Calculated properties

Crystal & Space group & System & Method & Volume per atom [Å³/atom] & measured \\
\hline
monoclinic C$_{20}$H$_8$Cl$_4$N$_2$ & P2$_1$/c & pressure: 4 GPa & rVV10 & 9.9 & C20H8Cl4N2 (P21/c) at ambient pressure: volume = 11.88 Å³/atom (150 K, diffraction) \\
monoclinic Cs$_6$AuH$_2$Br$_3$ & C2/m & - & r²SCAN+rVV10 & 41.9 & - \\
Rb2MgSiTe4 & I-42m, no. 121 & - & r²SCAN & 35.5 & - \\
cubic RhLi$_7$ & Fm$\bar{3}$m & - & r²SCAN & 15.5 & - \\